First-principles data

DFT-r2SCAN run on BaCaIr2N2 (barium calcium iridium nitride) [P-4m2] finished: volume = 18.5 Å³/atom
DFT-r2SCAN run on CsKLiP (cesium potassium lithium phosphide) [R3m] (remark: doubtful: two programs disagree under PBEsol) finished: volume = 36.6 Å³/atom
PET-OMAD-S (machine-learned potential) run on Ni-In compound Ni2In3 [P-3m1], +2% biaxial strain in the (11-20) plane finished: volume = 17.7 Å³/atom; vs measured: unstrained Ni2In3 (P-3m1): volume = 17.65 Å³/atom (diffraction)
WC run on CaAg2Te2 (calcium silver telluride) [P-3m1] finished: volume = 26.3 Å³/atom
rigid-ion Morse (force field) run on BaCaTi2O6 [Pmm2] (remark: doubtful) finished: volume = 12.1 Å³/atom
DFT-r2SCAN run on La2NiS (lanthanum nickel sulfide) [Cmcm] finished: volume = 24.8 Å³/atom
r2SCAN+U run on Sm4Mo4O11 (samarium molybdenum oxide) [Pbam] finished: volume = 13.4 Å³/atom; vs measured: volume = 13.16 Å³/atom (293 K, diffraction)
DFT-r2SCAN run on Bi2OS2 [P4/nmm] finished: volume = 22.1 Å³/atom
MEAM (force field) run on Fe-Co compound FeCo7 [Cmmm] finished: volume = 11.2 Å³/atom
DFT-r2SCAN run on Pd-Al compound Pd5Al6 [C2/m] finished: volume = 14.9 Å³/atom
DFT-r2SCAN run on Y-Pd-Zn compound Y5Pd2Zn [I4/mcm] finished: volume = 25.1 Å³/atom
DFT-HSE06 run on CeHfO4 (cerium hafnium oxide) [P2/c] finished: volume = 12.6 Å³/atom